| Compound | Space group | System | Theory | Remark | Result | experimental value |
|---|---|---|---|---|---|---|
| LuO6PuRa2 | Fm-3m | - | HSE06 | - | calculated direct band gap 3.02 eV | - |
| Ag2MgSnSe4 | I-42m | - | HSE06 | - | calculated direct band gap 1.02 eV; calculated band gap with SOC 0.94 eV; calculated SOC-corrected minimum direct gap 0.94 eV | - |
| cubic BAs | F-43m | on the r2SCAN structure | an optimally tuned hybrid with spin-orbit coupling | - | calculated direct band gap 3.98 eV | smallest direct gap 4.12 eV (zinc blende, 300 K, spectroscopic ellipsometry) |
| BaF4Ge | P4/nmm | - | HSE06 | - | calculated direct band gap 5.15 eV; calculated band gap with SOC 5.15 eV | - |
| AgAl3As2Se2 | P-4m2 | - | r2SCAN | - | calculated direct band gap 1.66 eV | - |
| Ba3Hf2O7 | I4/mmm | - | B3LYP | - | calculated direct band gap 5.62 eV; calculated band gap with SOC 5.48 eV; ρ 7.50 g/cm3; formation energy ΔEcp relative to the most competing phases -1 meV per atom | - |
| BaO8TiV2 | C2/m | - | HSE06 | - | calculated direct band gap 3.93 eV; calculated band gap with SOC 3.86 eV | - |
| double perovskite Ca2O6SiTi | - | - | GW (G₀W₀@r²SCAN) | - | calculated direct band gap 4.71 eV; Z(VBM) 0.76; spectral weight of the quasiparticle peak at the CBM 0.75 | - |
| BaPb(BO3)2 | R-3 | - | HSE06 | - | calculated direct band gap 4.09 eV | - |
| Cl8Cu2NaPa | P-1 | - | HSE06 | - | calculated direct band gap 1.93 eV; calculated band gap with SOC 1.73 eV; calculated SOC-corrected minimum direct gap 1.74 eV | - |
| In4S8Sb | Cm | - | HSE06 | - | calculated direct band gap 0.56 eV | - |
| Br7Rb3Th | Cm | - | r²SCAN+rVV10 | - | calculated direct band gap 3.61 eV; calculated band gap with SOC 3.47 eV | - |
| NiPt(NH3)4(C2O4)2·4H2O | I222 | - | HSE06 | - | calculated direct band gap 4.67 eV; calculated band gap with SOC 4.31 eV | - |
| S4SnTi | P2/m | - | HSE06 | - | calculated direct band gap 1.27 eV; calculated band gap with SOC 0.43 eV; calculated SOC-corrected minimum direct gap 1.26 eV | - |
| F5Ni3O | Pmn2_1 | - | HSE06 | - | calculated direct band gap 2.85 eV | - |
| RbSeO2F | P21/m | - | HSE06 | - | calculated direct band gap 4.97 eV; calculated band gap with SOC 4.96 eV | - |
| CuCrSnS4 | Imma | - | HSE06 | - | calculated direct band gap 1.27 eV; calculated band gap with SOC 1.27 eV | CuCrSnS4 (cubic, Fd-3m): band gap 0.9 eV |
| C13H13F2IN2 | P-1 | - | HSE06 | - | calculated direct band gap 4.21 eV; calculated band gap with SOC 4.20 eV; calculated SOC-corrected minimum direct gap 4.21 eV | - |
| Ac2ErHoO6 | P2_1/c | - | r2SCAN | 4f levels left out | calculated direct band gap 5.11 eV; calculated band gap with SOC 4.99 eV; calculated SOC-corrected minimum direct gap 5.06 eV | - |
| Sr2Sb2O5 | Pnma | - | HSE06 | - | calculated direct band gap 3.22 eV; calculated band gap with SOC 3.09 eV; calculated SOC-corrected minimum direct gap 3.23 eV | - |
| Se2Sn | Fd-3m | - | HSE06 | - | calculated direct band gap 1.17 eV; calculated band gap with SOC 0.92 eV; calculated SOC-corrected minimum direct gap 1.04 eV | Se2Sn (P-3m1): band gap 1.0 eV (n-type); Se2Sn (phase not stated): smallest direct gap 1.97 eV (single crystal, 77 K, allowed direct transitions, n-type, optical absorption) |
| AsO4Rh | I4_1md | - | HSE06 | - | calculated direct band gap 1.80 eV; calculated band gap with SOC 1.51 eV | - |
| cerussite (CO3Pb) | Pnma | - | PBE0 | - | calculated direct band gap 5.62 eV | band gap 4.4 eV |
| gasparite-(La) (AsLaO4) | - | - | HSE06 | - | calculated direct band gap 6.47 eV; calculated band gap with SOC 6.35 eV | - |